With r²SCAN+U, we obtain for Ca3LaMn2Ir2O12 (space group P1, No. 1) a closest Mn–O contact distance of 1.92 angstrom, a closest Ir–O contact distance of 1.96 angstrom, a closest Ca–O contact distance of 2.32 angstrom and a closest La–O contact distance of 2.38 angstrom.
Calculations on ZrSnO4 (space group Cmmm, No. 65) with HSE06 hybrid DFT yield a computed smallest direct gap of 3.94 eV.
Calculations on CeCo(PO4)2 (space group C2/m) with r²SCAN+U yield an E(VB) − E(VB−1) in the spin channel of the valence-band maximum of 0.03 eV.
With r2SCAN meta-GGA, we obtain for VRu3 (space group P63/mmc) a density of states within about 0.2 eV of the Fermi energy of 1.322 states/eV per atom.
Calculations on Ba2LaFeO6 (space group Fm-3m, No. 225) (at 300 K) with r²SCAN+U yield a cubic anharmonicity of the forces at classical thermal amplitudes as a percentage of the harmonic term of 15, a percentage of the inverse lifetime of heat-carrying phonons due to four-phonon collisions of 19 and a percentage contribution of tunneling to thermal conductivity of 9.
With r2SCAN meta-GGA, we obtain for Pd2Cu5Al (space group Pbam, No. 55) a free-carrier plasma frequency of 5.25 eV, an RMS Fermi velocity of 7.37 ×10⁵ m/s, a product of resistivity and mean free path of 14.5 ×10⁻¹⁶ Ω m², a minimum unscreened plasma frequency of 4.85 eV, a ħω_p (max) of 5.62 eV and a resistivity scaling figure of merit ρλ for the best axis of 12.8 ×10⁻¹⁶ Ω m².
With r2SCAN meta-GGA, we obtain for Ti4ZnC2S (space group P-6m2, No. 187) an unscreened Drude plasma frequency ħω_p of 3.27 eV, a smallest principal Drude plasma energy ħω_p of 1.55 eV, a lowest plasmon energy of 20.01 eV, an α_s (opaque sample) of 47 %, a daylight transmittance of a 10 nm film of 32 % and a hyperbolic bandwidth of 0.00 eV.
With r2SCAN meta-GGA, we obtain for Mg3Cu2Ga4 (space group C2/m) a closest Cu–Ga contact distance of 2.42 angstrom and a closest Mg–Cu contact distance of 2.81 angstrom.
With r²SCAN+rVV10, we obtain for KBr (potassium bromide) (space group Pm-3m, No. 221) a 3p orbital population per K atom (occupied states) of 6.0, an occupied K 3p band center relative to the valence band maximum of -12.28 eV, a 4p orbital population per Br atom (occupied states) of 5.8 and an occupied Br 4p band center relative to the valence band maximum of -1.02 eV.
Calculations on MgZr4Te8 (space group C2/m, No. 12) with r²SCAN+rVV10 yield a B_0 of 40 GPa.
Calculations on Ba2ZnThTe5 (space group Cmc21, No. 36) with r²SCAN+rVV10 yield an energy above hull (E_hull) of 3 meV atom⁻¹, a cohesive energy of the solid of 4.32 eV per atom, a volumetric mass density of 6.22 g/cc and a spin-orbit-corrected formation energy per atom of -1.538 eV per atom.
With r²SCAN+rVV10, we obtain for C20H8CoN6S8 (space group P-1, No. 2) a m_e* at 10° from b of 6.4 m_0, an effective electron mass at 14° to the [10−1] direction of 14 m_0 and an effective electron mass at 25° to the [1−11] direction of 41 m_0.
Calculations on Ba2InNbO6 (barium indium niobate) (space group Fm-3m, No. 225) with r2SCAN meta-GGA yield a κ_L along a at room temperature (BTE, r2SCAN) of 5.65 W m⁻¹ K⁻¹, a lattice thermal cond. κ_latt ∥ b (T = 300 K, r2SCAN, Boltzmann eq.) of 5.65 W m⁻¹ K⁻¹, a c-axis lattice thermal conductivity at room temperature from the Boltzmann transport equation with r2SCAN of 5.65 W m⁻¹ K⁻¹, a cutoff MFP giving half of the total lattice thermal conductivity at room temperature by the BTE with the r2SCAN meta-GGA of 9.0 nm, a r2SCAN-BTE orientationally averaged lattice thermal conductivity at room temperature in the isotopically pure limit of 5.66 W m⁻¹ K⁻¹ and a proportion of heat-carrying phonon scattering due to four-phonon interactions in an r2SCAN BTE calculation at room temperature of 13.3 %.
Calculations on CsHgAsS3 (space group P21/c, No. 14) with r²SCAN+rVV10 yield a mean on-site interatomic force constant (IFC) for Cs of 23 N/m, a mean on-site interatomic force constant (IFC) for Hg of 80 N/m, a mean on-site interatomic force constant (IFC) for As of 202 N/m and a mean on-site interatomic force constant (IFC) for S of 111 N/m.
With r2SCAN meta-GGA, we obtain for ordered In0.25Ga0.75N (space group Cm, No. 8) (at 300 K) a cubic anharmonicity of the forces at classical thermal amplitudes as a percentage of the harmonic term of 15, a percentage of the inverse lifetime of heat-carrying phonons due to four-phonon collisions of 5 and a percentage contribution of tunneling to thermal conductivity of 0.00.
Calculations on Tl2RuO4 (space group Pnma, No. 62) (double counting: following, bands: r2scan, kelvin: 600, wavelength: 633) with r²SCAN+DMFT at 600 K with no U on the anions (remark: as a metal, which may be false) yield an E_g (paramagnetic, DMFT optics) of 0.0 eV, a R(633 nm) from DMFT of 19 %, an absorption coefficient at a wavelength of 633 nm from dynamical mean-field theory of 8.8 per μm, a DMFT optical spectral weight below 0.5 eV relative to band theory of 63 %, a solar absorptance α_s of the smooth metallic surface (DMFT) of 80 % and a light transmittance τ_v (metal film, thickness 10 nm, DMFT) of 76 %.
Calculations on amorphous Sb26Ge12S49Se13 with r²SCAN+rVV10 (remark: a learned potential made the glass; this method failed its lab check; its conductivities tend to be low) yield a vibrational thermal conductivity at 600 K in the Allen–Feldman model of 0.173 W m⁻¹ K⁻¹.
With r2SCAN meta-GGA, we obtain for MgS (space group R3m) (at 600 K) a phonon thermal conductivity along the a axis of 15 W m⁻¹ K⁻¹, a b-axis lattice thermal conductivity of 15 W m⁻¹ K⁻¹ and a lattice thermal conductivity along the c axis of 13 W m⁻¹ K⁻¹.
Calculations on BaCm(PO4)2 (space group C2/c, No. 15) with r2SCAN meta-GGA yield an average volume per atom of 13 Å3/atom.
Calculations on ordered HgGeAs0.5P1.5 (space group C2, No. 5) with r2SCAN meta-GGA yield an EFG V_zz (Ge) of 0.32 ×10²¹ V/m², a (V_xx − V_yy)/V_zz at the Ge site of 0.69, an absolute value of the nuclear quadrupole coupling constant of germanium of 1.51 MHz, a highest ν_NQR(Ge) of 0.242 MHz, an EFG V_zz (As) of -14.7 ×10²¹ V/m² and a (V_xx − V_yy)/V_zz at the As site of 0.70.
With r2SCAN meta-GGA, we obtain for MgVPd2 (space group P4/mmm, No. 123) a 11 component of the elastic stiffness tensor in Voigt notation of 236 GPa, a 12 component of the elastic stiffness tensor in Voigt notation of 36.3 GPa, a 13 component of the elastic stiffness tensor in Voigt notation of 105 GPa, a 33 component of the elastic stiffness tensor in Voigt notation of 181 GPa, a 44 component of the elastic stiffness tensor in Voigt notation of 81.5 GPa and a 66 component of the elastic stiffness tensor in Voigt notation of 39.4 GPa.
Calculations on CoAg2Cu2 (space group I4/mmm) (-1% biaxial strain in the (001) plane) with DFT-LDA (remark: doubtful) yield a magnetocrystalline anisotropy energy (positive for an easy axis) of 0.045 meV atom⁻¹ and a magnetocrystalline anisotropy energy per unit volume (positive values favor an easy axis) of 0.565 MJ/m³.
Calculations on Tb3Ir2Ge3 (space group Cmcm, No. 63) with r2SCAN meta-GGA (remark: 4f levels left out) yield a computed band gap of 0.0 eV.
With r2SCAN meta-GGA, we obtain for gamma-calcium metaphosphate an average volume per atom of 13 Å3/atom. Experiment gives CaP2O6 (Cc) a volume of 13.07 Å³/atom (296 K, diffraction).
With r²SCAN+rVV10 shifted to the HSE06 gap, we obtain for C20H28S4 (space group P-1, No. 2) a refractive index at 43° from [001] at a wavelength of 589 nm of 1.67, a principal refractive index at 589 nm (23° from b) of 1.95 and an index of refraction at 589 nm along a principal axis tilted 34° from a of 2.05.
Calculations on C9H7NO4Zn (space group C2/c) with r²SCAN+rVV10 yield a G of 18.4 GPa, a tensile modulus of 47.4 GPa, a Poisson ratio (ν) of 0.29, a volumetric mass density of 2.19 g/cc, a bulk modulus (K) of 30.2 GPa and a universal anisotropy of 4.7.
Calculations on C2H8Cl6CuNZr (space group P21/c) with r²SCAN+rVV10 yield an energy separation ΔE to the next valence band of 0.00 eV.
Calculations on Ba8In2Bi (space group C2/m, No. 12) with r2SCAN meta-GGA yield a net magnetization of 0.3 Bohr magnetons per atom.
With PET-OMAD-S (machine-learned potential), we obtain for La4NiO8 (space group Cmmm) an average volume per atom of 14 Å3/atom.
With r²SCAN+rVV10, we obtain for amorphous germanium-tellurium-selenium (23 at.% Ge, 40 at.% Te and 37 at.% Se) (remark: a learned potential made the glass; this method failed its lab check; its conductivities tend to be low) a vibrational thermal conductivity at 100 K in the Allen–Feldman model of 0.113 W m⁻¹ K⁻¹, a vibrational thermal conductivity at 150 K in the Allen–Feldman model of 0.119 W m⁻¹ K⁻¹, a vibrational thermal conductivity at 200 K in the Allen–Feldman model of 0.121 W m⁻¹ K⁻¹, a vibrational thermal conductivity at 250 K in the Allen–Feldman model of 0.122 W m⁻¹ K⁻¹, a vibrational thermal conductivity at 400 K in the Allen–Feldman model of 0.123 W m⁻¹ K⁻¹ and a vibrational thermal conductivity at 500 K in the Allen–Feldman model of 0.123 W m⁻¹ K⁻¹.
With r²SCAN+U, we obtain for ordered Sr1.5Ca0.5NiWO6 (space group P1, No. 1) a molecular-field ordering temperature of 43 K, a Weiss constant θ of -46 K, a magnon band width of 12 meV, a largest spin-wave velocity of 11 km/s and a minimum magnon velocity v_min of 1.2 km/s.
With r²SCAN+rVV10, we obtain for ZrTeSe (space group C2/m) an area-normalized exfoliation energy of 19.4 meV/Å^2, an E_exf of 85 meV atom⁻¹ and a monolayer ionization energy of 5.14 eV.